NaMnBi (space group #63); r²SCAN+rVV10; calculated band gap 0.62 eV
ThGa (space group Cmcm); DFT-PBE; volume 25.8 Å³/atom; vs observed: ThGa (Pnma): volume = 25.58 Å³/atom (diffraction)
marcasite FeS₂; rSCAN (remark: doubtful: it includes the strain energy of another functional's geometry); formation energy -0.52 eV/atom; vs observed: formation enthalpy = -169.4 kJ/mol (marcasite, 298 K)
SnGeO2, sheet; DFT-PBE; electron affinity 2.48 eV
K7AsTe2 (space group P63/mmc); DFT-PBE; volume 43.5 Å³/atom
PrPt2B2C (space group I4/mmm); r²SCAN+rVV10; density 11.78 g/cm³; energy above competing phases 5 meV/atom; states at Fermi level 0.35 per eV per atom
Mg₃Ir₄Ge (space group #229); DFT-PBEsol; mean linear thermal expansion at 300 K in the full quasi-harmonic approximation by PBEsol 10.9 10⁻⁶/K; share of the positive part of the expansion at 300 K that modes with a negative Grüneisen parameter cancel, by PBEsol 0.0 %
MgCdTe₂ (space group #160); DFT (LDA); hole mass (harmonic mean over directions) 0.247 m_e